formula  symmetry  system  experimental value  functional  remark  V/N [Å^3/atom]
Ni2Pd2GeSi  P4mm  -  -  r²SCAN  -  13.0
F₆PtSTi  P2₁  -  -  r²SCAN+U+rVV10  -  14.2
ordered BaSe₀.₇₅Te₀.₂₅  I4/mmm  uniaxial [110] strain of -0.5%  -  PET-MAD-S 1.6+D3(BJ) (machine-learned potential)  -  37.6
InSb₂Zn₂  I4/mmm  (110) plane strained biaxially by -2.4%  -  vdW-DF-cx  -  23.9
PtRh₂Sc₃  P4/mmm  -  -  rev-vdW-DF2  -  16.9
zircon-type lutetium orthovanadate  I4₁/amd  -  volume = 12.80 Å³/atom (298 K, diffraction)  r²SCAN  -  12.8
Ca₃MnN₈Nb₃  R-3m  -  -  r²SCAN  -  12.4
MgPu₂Rb₂Se₆  C2/m  -  -  r²SCAN+rVV10  -  31.8
C₇H₇Cl₂CuN₇  P-1  pressurized to 1.5 GPa  C7H7Cl2CuN7 (P-1) at ambient pressure: volume = 12.40 Å³/atom (173 K, diffraction)  rVV10  doubtful: the cell isn't fully relaxed  10.9
spinel hafnium(IV) nitride  -  -  Hf3N4 (I-43d): volume = 10.75 Å³/atom (diffraction)  r²SCAN  -  13.2
Co₇V₃  C2/m  (100) plane strained biaxially by +0.5%  -  MEAM (force field)  -  11.3
ordered Ba₀.₅Ca₀.₅ZnGe  P-3m1  -  -  PET-OMAD-S (machine-learned potential)  -  23.5
NaMnVS3  P-1  -  -  r²SCAN  -  19.0
Au₂CaMg  P4/mmm  -  -  DFT-LDA  -  19.2
BiAs3Se6  P21/m  +1.5% biaxial strain in the (001) plane  -  PET-MAD-S 1.6 (machine-learned potential)  -  27.6
ordered FrKBr₁.₅Cl₀.₅  Pm  -  -  HSE  -  42.9
LaPRu₂Si  I4mm  -  -  r²SCAN  -  17.5
ErVO4  I41/amd  -  volume = 13.17 Å³/atom (diffraction)  HSE  -  12.9
AlBiF₆  R-3  -  -  r²SCAN  -  13.8
AgSe₂Y  P-3m1  -  -  r²SCAN  -  24.1
Ag₂CuMo₂  I4mm  uniaxial [001] strain of +0.8%  -  HISS  -  15.2
Ag₂CdGeSSe₃  Aem2  -  -  r²SCAN  -  25.5
FeAu2Rh  I-4m2  at 4 GPa  -  rev-vdW-DF2  -  15.0
CGaMgN₃  P3m1  -  -  r²SCANh  -  11.9